| formula | space group | system | functional | remark | result | lab value |
|---|---|---|---|---|---|---|
| MnP-type NiSi(111) covered by Li(110) | - | - | r²SCAN+rVV10 | - | interlayer distance at the interface 1.19 angstrom | - |
| LiRhS₂ | P3̄m1, no. 164 | at T = 300 K | r2SCAN meta-GGA | - | frequency below which phonons contribute 50% of κL 117 cm⁻¹; frequency below which phonons contribute 90% of κL 182 cm⁻¹ | - |
| Zr2Si | I4/mcm | +0.75% uniaxial strain along [001] | rMS-RPBEl | - | volume per atom 19.5 Å³/atom | unstrained Zr2Si (I4/mcm): volume 19.29 Å³/atom (diffraction) |
| HfTiSe₄ | C2/m, no. 12 | in the HfSnSe₄ lattice | rVV10 | - | lowest zone-center optical phonon frequency (negative if imaginary) -91.29 cm⁻¹ | - |
| LaSiO₃F | P6̄2c, no. 190 | - | r2SCAN meta-GGA | signs depend on the cell's orientation | r11^el -0.50 pm/V | - |
| Cd₇Se₆Te | R3m, no. 160 | Cdᵢ×, vs. pure elements, 42 atoms/cell | DFT (PBEsol) | - | ΔEf 1.73 eV | - |
| ScRuRhIn | Pmmm, no. 47 | - | r2SCAN meta-GGA | - | stiffness matrix element C11 243 GPa; stiffness matrix element C12 121 GPa; stiffness matrix element C13 138 GPa; stiffness matrix element C22 259 GPa; stiffness matrix element C23 114 GPa; stiffness matrix element C33 257 GPa | - |
| La₂Pd₄Pt₂Ge | I4/mmm, no. 139 | - | r2SCAN meta-GGA | - | ε2^inter(0.5 eV) 85; ε2^inter(0.75 eV) 47; ε2^inter(1 eV) 30; ε2^inter(1.25 eV) 29; ε2^inter(1.5 eV) 24; ε2^inter(2 eV) 16 | - |